{"compound": "LaTiNbO6", "space_group": "No. 163", "method": "r2SCAN", "average volume of lanthanum atoms by Bader partitioning [Å^3]": 19.2, "average volume of titanium atoms by Bader partitioning [Å^3]": 6.8, "average volume of niobium atoms by Bader partitioning [Å^3]": 8.8, "average volume of oxygen atoms by Bader partitioning [Å^3]": 14.5}
{"compound": "K2MgSn2S6", "space_group": "No. 12", "system": "at 600 K", "method": "r2SCAN+rVV10", "cubic anharmonic force as a percentage of the harmonic force at classical thermal displacements": 27, "four-phonon share of heat-carrying phonon scattering in per cent": 10, "coherences' conductivity κC as a percentage of total lattice thermal conductivity": 22}
{"compound": "Cu2Mo2O5", "space_group": "R-3m", "method": "r2SCAN", "heat of formation [eV/atom]": -1.35}
{"compound": "Sr3PbTe4", "space_group": "Pmmm", "method": "r2SCAN+rVV10 shifted to the HSE06 gap", "calculated absorption onset relative to the band gap [eV]": 0.00, "photon energy hν at the 10 per micron onset of direct absorption [eV]": 2.27, "α at 589 nm (direct transitions only) [per μm]": 0.00, "ideal solar cell efficiency η (thickness L = 0.5 μm, direct absorption) [%]": 18.9}
{"compound": "CuZrF6·4H2O", "space_group": "No. 14", "method": "r2SCAN+rVV10", "electron density-of-states effective mass [m_e]": 24, "effective density of states in the conduction band at 300 K [cm⁻³]": 3e+21, "energy of the next same-spin conduction band above the lowest conduction band [eV]": 0.00, "spin splitting between the conduction band edges [eV]": 2.80, "hole effective mass mh* [m_e]": 5.2, "hole density-of-states effective mass [m_e]": 9.4}
{"compound": "CsBaIrH6", "space_group": "No. 216", "method": "LDA", "average high-frequency dielectric constant": 3.697, "directionally averaged long-wavelength refractive index": 1.923, "double refraction (ne − no)": 0.000}
{"compound": "Na2ThGeS4", "space_group": "P2/m", "method": "r2SCAN", "electron density-of-states effective mass [m_e]": 1.4, "effective density of states in the conduction band at 300 K [cm⁻³]": 4.3e+19, "E_CB2 − E_CB1 [eV]": 0.25, "hole effective mass mh* [m_e]": 0.67, "hole density-of-states effective mass [m_e]": 1.1, "effective density of states at the valence band edge at 300 K [cm⁻³]": 2.9e+19}
{"compound": "InSb2S4Cl", "space_group": "No. 12", "experiment": "volume 24.32 Å³/atom (293 K, diffraction)", "method": "rVV10", "average volume per atom [Å³ per atom]": 25.1}
{"compound": "Ag2ZnGa3", "space_group": "C2/m", "method": "r2SCAN", "Ag 4d PDOS per atom integrated over occupied states": 9.8, "normalized first moment of the occupied Ag 4d projected density of states about EF [eV]": -5.39, "Zn 3d PDOS per atom integrated over occupied states": 10, "normalized first moment of the occupied Zn 3d projected density of states about EF [eV]": -7.76, "Ga 4s PDOS per atom integrated over occupied states": 1.3, "normalized first moment of the occupied Ga 4s projected density of states about EF [eV]": -6.00}
{"compound": "InGa2Al2As5", "space_group": "No. 44", "method": "PBEsol", "average electron effective mass [m_e]": 0.05}
{"compound": "TiAl in contact with CdS(0001)", "method": "r2SCAN", "interfacial energy σ [J m-2]": -0.423}
{"compound": "LaNi2SbO6", "space_group": "No. 2", "method": "r2SCAN+U+rVV10", "heat of formation [eV/atom]": -1.99}
{"compound": "HfMnAl5", "space_group": "P4/mmm", "method": "r2SCAN", "Im ε_inter at ħω = 3 eV": 15, "Im ε_inter at ħω = 5 eV": 12}
{"compound": "LiThF5", "space_group": "No. 88", "method": "r2SCAN", "elastic modulus c11 [GPa]": 119, "elastic modulus c12 [GPa]": 63.8, "elastic modulus c13 [GPa]": 64.3, "elastic modulus c33 [GPa]": 119, "elastic modulus c44 [GPa]": 50.1, "elastic modulus c66 [GPa]": 53.8}
{"compound": "C12H25NO5", "space_group": "No. 1", "method": "r2SCAN+rVV10", "energy above hull (E_hull) [meV atom⁻¹]": 81, "cohesion energy [eV/atom]": 4.37, "density [g cm⁻³]": 1.29}
{"compound": "AgZn2InS4", "space_group": "No. 121", "system": "CB electrons", "method": "r2SCAN + spin-orbit coupling", "S at carrier concentration 1e+18 cm⁻³ and T = 600 K [uV/K]": -363, "S at carrier concentration 1e+19 cm⁻³ and T = 600 K [uV/K]": -178, "S at carrier concentration 1e+20 cm⁻³ and T = 600 K [uV/K]": -57}